Calculated properties

[DFT (LDA)] titanium diselenide, two-dimensional (2D) nanosheet, 2L, θ = 0°, Se aligned over a deeper Se atom: density of states N(E) averaged over approximately E_F ± 0.2 eV = 0.303 states/eV per atom
[PBE+D3(BJ)] hafnium nitride bromide (Pmmn), two-dimensional (2D) nanosheet, 2-layer-thick film: cleavage energy E_cl = 0.26 J m⁻²
[DFT-PBEsol] IrCo6 (R-3), (10-11) surface, 8.3 Å film: average distance from each atom to its closest neighbor = 2.381 Å, z_max − z_min of the slab's atomic positions = 7.425 Å, closest atom–atom distance = 2.342 Å
[DFT-PBE] CuPt₂Ta (I4/mmm): formation energy = -0.57 eV atom⁻¹
[DFT-r2SCAN] Se₂TlY (R3m): net spin moment = 0.00 Bohr magnetons per atom
[DFT-r2SCAN] NRe₄W (P3m1): crystallographic density D_x = 19.67 g/cm^3, energy above the convex hull of competing phases = 57 meV per atom, E_coh = 7.26 eV atom⁻¹, density of states at the Fermi level = 0.50 per eV per atom
[r2SCAN+D4] Sc2Br3Cl3 (R3): net spin moment = 0.00 Bohr magnetons per atom
[DFT-PBE] BRhSc (P-62m): crystallographic density D_x = 6.75 g/cm^3, energy above the convex hull of competing phases = 103 meV per atom, E_coh = 6.14 eV atom⁻¹, density of states at the Fermi level = 0.35 per eV per atom
[r2SCAN+rVV10] cubic perovskite AgF₃Mg: formation energy = -2.79 eV atom⁻¹
[PET-OMat-S (machine-learned potential)] NiRuTiW (F-43m): lowest zone-center optical phonon frequency (negative if imaginary) = 65.81 cm^-1
[phonons alone in r2SCAN, at 300 K] Ga₂Ni₃Zn (P6/mmm): electron MFP at 300 K from r²SCAN = 13.6 nm
[r2SCAN+rVV10] β-technetium trichloride: E_exf per unit area = 15.4 meV Å⁻²
[r2SCAN+rVV10] NaO₃RbTi (C2/c): formation energy = -2.71 eV atom⁻¹
[DFT-r2SCAN] scandium(III) sulfide (Fddd): formation energy = -2.20 eV atom⁻¹ [experiment: formation enthalpy = -2.4284 eV/atom (298 K)]
[DFT-HSE06] ordered Hf₀.₇₅Zr₀.₂₅O₂ (P-4m2): calculated bandgap = 6.07 eV
[PET-MAD-S 1.6+D3(BJ) (machine-learned potential)] BiSbSeTe₂ (C2/m), -1.5% biaxial strain parallel to (100): V/N = 31.5 A^3/atom
[DFT-PBE] iron(II) tantalate (P4₂/mnm): formation energy = -2.42 eV atom⁻¹
[DFT-r2SCAN] Na₂O₆OsRu (P2₁/c): formation energy = -1.42 eV atom⁻¹
[G0W0 from r2SCAN (with r2SCAN's spin-orbit coupling added)] sodium iodate (Pnma): calculated direct QP gap (G₀W₀+SOC) = 6.40 eV, calculated minimum direct gap minus fundamental gap from G0W0 with spin-orbit coupling = 0.22 eV
[DFT-r2SCAN] AsPd₅ (C2/m): formation energy = -0.27 eV atom⁻¹
[DFT-r2SCAN] α-tantalum, -0.75% biaxial strain parallel to (001): V/N = 17.9 A^3/atom [experiment: unstrained Ta (Im-3m): volume = 18.06 Å³/atom (diffraction)]
[SevenNet-l3i5 (machine-learned potential)] SiGe (P63/mmc): G_VRH = 22.36 GPa, modulus of elasticity (Hill average) = 61.85 GPa, structural energy difference relative to the Imm2 form = 257.7 meV per atom, isotropic Poisson ratio (VRH) = 0.383, polycrystalline longitudinal sound velocity = 5.028 km/s, shear sound speed (polycrystalline) = 2.192 km/s
[DFT-r2SCAN] Be₃CrSc₂ (P6₃/mmc), ISPIN = 1: V/N = 13.6 A^3/atom
[r2SCAN+D4] (C₄H₈O₂)(Br₂)₂ (P-1): crystallographic density D_x = 2.18 g/cm^3, energy above the convex hull of competing phases = 268 meV per atom
[GW (G0W0 from PBEsol)] zinc-blende ZnS: calculated bandgap = 3.38 eV [experiment: band gap = 3.8 eV (zincblende, direct)]
[DFT-PBEsol] zinc-blende InP (F-43m), -2% uniaxial strain along [111]: V/N = 25.1 A^3/atom [experiment: unstrained InP (F-43m): volume = 25.41 Å³/atom (diffraction)]
[r2SCAN+D4] AsHCl2 (P212121): formation energy = -0.55 eV atom⁻¹
[DFT-PBE] FeRu (P4/mmm) (remark: doubtful): lowest zone-center optical phonon frequency (negative if imaginary) = 110.1 cm^-1
[DFT-r2SCAN] Sc3Ta5V16 (P-43m): crystallographic density D_x = 8.16 g/cm^3, energy above the convex hull of competing phases = 156 meV per atom, E_coh = 5.20 eV atom⁻¹, density of states at the Fermi level = 1.24 per eV per atom
[DFT-r2SCAN] CsF₆Ir (R-3): formation energy = -2.16 eV atom⁻¹
[r2SCAN+U] F₄FeFr (Pmma): crystallographic density D_x = 5.70 g/cm^3, energy above the convex hull of competing phases = -26 meV per atom
[PBE+D3(BJ)] BiSb3SeTe5 (Cm), sheet, 1 layer: cleavage energy E_cl = 0.45 J m⁻²